Calculated properties

* L21 Cu₂NiSn: BLYP cell length a 6.214 Å; vs measured: a = 5.966 Å
* barium tantalum oxide Ba₄Ta₂O₉ (space group #150): HSE06 volume per atom 17.3 Å^3/atom; vs measured: Ba4Ta2O9 (P63/m): volume 17.83 Å³/atom (diffraction)
* Li₂CaGeO₄ (lithium calcium germanate) (space group #121), H interstitial defect (Hᵢ), in the growth regime where the defect forms most readily: r2SCAN with HSE06 band edges formation energy at the VBM for charge state +1 -1.53 eV, formation energy at the VBM for charge state -1 7.11 eV
* CuGaTeS (space group I212121): the study of doping limits (r2SCAN, against HSE06's band edges) Fermi-level limit for hole doping, measured upward from the top of the valence band -0.28 eV, n-type Fermi-level limit below EC 0.58 eV, lower of the n-type and p-type doping limits -0.28 eV
* Sn₂O(SO₄) (ditin(II) oxide sulfate) (space group #114), Li substituting for Sn (Li_Sn), 8e site at (0.02, 0.29, 0.76), most favorable growth conditions for the defect: r2SCAN with HSE06 band edges formation energy at the VBM for charge state +1 -0.71 eV, formation energy at the VBM for charge state -1 1.64 eV
* film of PdGa(100) on Sc₃InN(100): r2SCAN+rVV10 work per unit area to separate the interface into two free surfaces 2.55 J m-2, smallest cross-interface atomic separation 2.26 Å, junction contact potential 1.23 eV
* KHTeO₃ (space group #2): r2SCAN closest H–O contact distance 1.00 Å, closest Te–O contact distance 1.85 Å, closest K–O contact distance 2.67 Å
* NbMoPd₄ intermetallic (space group #47): r2SCAN elastic stiffness C44 133 GPa, elastic stiffness C55 57.0 GPa, elastic stiffness C66 126 GPa
* yttrium molybdenum oxide Y₂Mo₄O₁₅ (space group #14), Co substituting for Mo (Co_Mo), 4e site at (0.12, 0.1, 0.16), most favorable growth conditions for the defect: r2SCAN with HSE06 band edges formation energy at the VBM for charge state +2 1.98 eV, formation energy at the VBM for charge state +1 3.18 eV, formation energy at the VBM for charge state 0 4.87 eV, formation energy at the VBM for charge state -1 6.96 eV, formation energy at the VBM for charge state -2 10.11 eV
* thallium mercury manganese chloride TlHgMnCl₅ (space group #15): r2SCAN+U+rVV10 shifted to the HSE06 gap long-wavelength refractive index 1.93, high-frequency dielectric constant 3.72, n(589 nm) 1.99, zero-frequency electronic birefringence Δn(0) 0.049, optical anisotropy Δn (589 nm) 0.057, V-number 18
* Er3CuGeS7 (space group P63), at 300 K: r2SCAN lattice thermal conductivity 1.8 W/mK, kL (no isotope scattering) 1.9 W/mK, lattice thermal conductivity κL for 100 nm grains 1.3 W/mK, lattice contribution to the thermal diffusivity 0.98 mm²/s, isochoric heat capacity per unit volume 1.88 MJ/(m³ K), anharmonic phonon line width in % of frequency (heat-capacity-weighted average) 2.2
* tantalum nickel telluride Ta₂NiTe₆ (space group #12): HSE06 calculated bandgap energy 0.00 eV